First-principles data

r2SCAN+rVV10 run on Bi2TeSe2 (space group Pnma, no. 62) finished: volumetric mass density = 7.43 g/cm³, decomposition energy (negative if stable) = 47 meV atom⁻¹, cohesive energy Ec = 2.94 eV/atom [observed: Bi2TeSe2 (tetradymite structure, R-3m): density = 7.94 g/cm³ (from X-ray cell)]
PET-OMAD-S (machine-learned potential) run on aluminium nitride, -2.25% [11-20] uniaxial strain finished: average volume per atom = 10.3 Å³ per atom [observed: unstrained AlN (P63mc): volume = 10.43 Å³/atom (diffraction)]
GGA-PBEsol run on L21 ScPd2Al finished: resistivity of a square wire of width 8 nm at 300 K = 27.5 μΩ·cm
r²SCAN run on molybdenum diphosphide (space group C2/m, no. 12) finished: volumetric mass density = 5.97 g/cm³, decomposition energy (negative if stable) = 35 meV atom⁻¹, cohesive energy Ec = 4.66 eV/atom, density of states at the Fermi level = 0.22 per eV per atom
GGA-PBEsol run on trirubidium arsenide (space group P63/mmc, no. 194), cell parameters taken from K3As finished: mean nearest-neighbour distance = 3.355 Å, mean distance between the Rb site and its first-shell neighbors = 3.652 Å
r²SCAN run on SrPd (space group Pm-3m, no. 221) finished: net spin moment = 0.00 μB per atom
r2SCAN+U+rVV10 run on MnOCl2 (space group Immm, no. 71) finished: volumetric mass density = 3.45 g/cm³, decomposition energy (negative if stable) = 237 meV atom⁻¹
HSE06 with spin-orbit coupling run on Cs4HgTeF4 (space group P3m1, no. 156) finished: overall weight of one spin axis in the CB-edge spin texture with the HSE06 hybrid functional = 50 %, valley splitting energy at the top of the valence band with the HSE06 hybrid functional = 0.000 meV, direct–fundamental bandgap difference ΔEg in HSE06 with SOC = 0.00 eV
r²SCAN run on holmium scandium oxide (space group Pnma, no. 62) finished: electronic contribution to the dielectric constant = 4.35, lowest zone-centre optical mode frequency = 78 cm⁻¹, highest zone-centre phonon wavenumber with the longitudinal-optical (LO) correction = 705 cm⁻¹, mean infrared-active phonon frequency = 158 cm⁻¹
r²SCAN run on Y2AlSi2 (space group Immm, no. 71) finished: volumetric mass density = 4.26 g/cm³, decomposition energy (negative if stable) = -6 meV atom⁻¹, cohesive energy Ec = 5.01 eV/atom, density of states at the Fermi level = 0.46 per eV per atom
r2SCAN+D4 run on YCl3 (space group C2/m) finished: volumetric mass density = 2.63 g/cm³ [observed: density = 2.67 g/cm³]
DFT-LDA run on antifluorite disodium selenide (space group Fm-3m, no. 225) finished: incompressibility = 29 GPa
r²SCAN run on BCN (space group P3m1, no. 156) finished: volumetric mass density = 3.50 g/cm³, cohesive energy Ec = 6.95 eV/atom [observed: BCN (hexagonal): density = 2.221 g/cm³ (powder, X-ray density, sample 3 of 3, X-ray diffraction)]
r²SCAN run on AcPdGe (space group P-6m2, no. 187) finished: volumetric mass density = 9.02 g/cm³, decomposition energy (negative if stable) = -42 meV atom⁻¹, cohesive energy Ec = 4.80 eV/atom, density of states at the Fermi level = 0.79 per eV per atom
GGA-PBEsol run on PtAlCu2 (space group I-4m2, no. 119) finished: lowest Γ-point phonon frequency excluding acoustic modes (imaginary reported as negative) = 111.7 cm⁻¹, ρph(300 K) in the ab plane = 8.294 μΩ·cm, phonon-limited resistivity along the c axis at 300 K = 4.808 μΩ·cm, electron-phonon coupling constant λ = 0.270, electron mean free path at 300 K = 15.42 nm
a learned potential, quasi-harmonic to first order, on a structure that the potential relaxed and DFT didn't run on ScCu4P2 (space group P42/mnm) finished: orientationally averaged coefficient of linear thermal expansion α at 300 K from a machine-learned interatomic potential = 14.7 ppm/°C, average linear CTE (300–1000 K, MLIP) = 15.6 ppm/°C, Grüneisen parameter γ at 300 K (MLIP) = 2.07, thermal pressure coefficient αK_T at 300 K (MLIP) = 5.89 MPa/K, MLIP-predicted coefficient of thermal expansion αa at 300 K = 14.3 ppm/°C, b-axis CTE at 300 K (ML potential) = 14.3 ppm/°C